Calculated properties

Compound  Space group  System  experiment  Method  Remark  Calculated band gap [eV]
Ruddlesden-Popper cesium tetrachlorocadmate  -  -  Cs2CdCl4 (Ruddlesden-Popper n=1, I4/mmm): optical gap 4.91 eV (nanostructure, 11 nm, diffuse reflectance UV-vis)  hybrid DFT (HSE06)  -  4.55
rock-salt BaS  Fm-3m  +1% biaxial strain in the (001) plane  unstrained BaS (Fm-3m): band gap 3.78 eV  PBE+D3(BJ)  -  2.12
ordered GaSb₀.₂₅As₀.₅P₀.₂₅  I4̄2m  -  -  DD-RSH-CAM with spin-orbit coupling  -  1.23
ZrGe₃O₈  C222  -1% equibiaxial strain in (100)  -  HSE06@PBE  -  4.34
caesium telluride  Fm3̄m  -  Cs2Te (Pnma): band gap 3.3 eV  hybrid DFT (HSE06)  -  2.63
BaSrPtH₆  Aea2  -  -  DD-r2SCANH with spin-orbit coupling  -  2.53
NaCuCO₃  P2₁/m  -  -  DD-r2SCANH with spin-orbit coupling  -  4.31
BeO  P42/mnm  -  BeO (P63mc): band gap 10.6 eV  GW (G0W0@PBE)  -  9.98
table salt  -  -  band gap 8.5 eV (rock-salt, approximate)  GW (G0W0@PBE)  -  8.06
KMg₂F₅  P6̄2m  -  -  DFT (r2SCAN)  -  6.79
Tl₂CdSnTe₄  I4̄2m  -  -  hybrid DFT (HSE06)  -  1.00
ordered Zr₁.₅Ti₁.₅VC₂N₂  P2/m  -  -  DFT (LDA)  -  0.00
BaMn₂Bi₂  I4/mmm  +2.4% equibiaxial strain in (100)  -  DFT (LDA)  doubtful: the gap is so narrow that the bands may be crossed or inverted  0.12
NaAg2BiF6  Fm-3m  -  -  hybrid DFT (HSE06)  -  2.79
In₂(BF₄)F  P1̄  -  -  hybrid DFT (HSE06)  -  3.42
cesium manganese iodide  P6₃/mmc  +3% equibiaxial strain in (0001)  -  hybrid DFT (HSE06)  doubtful: the k-points may have missed a band edge, or a crossing of bands  3.97
AgCr₂S₃Cl  R3̄m  -  -  DFT (PBE)  -  0.30
nickeline (NiAs)  P63/mmc  at 4 GPa  NiAs (niccolite, P63/mmc) at ambient pressure: band gap 0 eV (metallic, no gap)  DFT (PBEsol)  -  0.00
lithium fluoride  -  uniaxial [001] strain of +3%, laterally clamped  unstrained LiF (Fm-3m): band gap 13.6 eV (direct)  HSE06@PBE  -  11.10
ordered Ge₀.₅Si₀.₅C  R3m  +1% biaxial strain in (112̄0), no Poisson relaxation  -  DFT (PBEsol)  -  1.27
GeSb2STe3  -  sheet, two layers, turned 180°, Te over Te  -  HSEsol  doubtful: the step to a band edge, which was taken from another method's bands, may not hold here  0.00
CsBaIrH₆  P6₃mc  -  -  hybrid DFT (HSE06)  -  4.47
SrTaSbO₆  P6̄c2  -  -  DFT (r2SCAN)  -  3.59
Sn2SSe3  P-3m1  +1% biaxial strain in the (0001) plane, other dimensions held  -  LDA (VWN)  -  0.59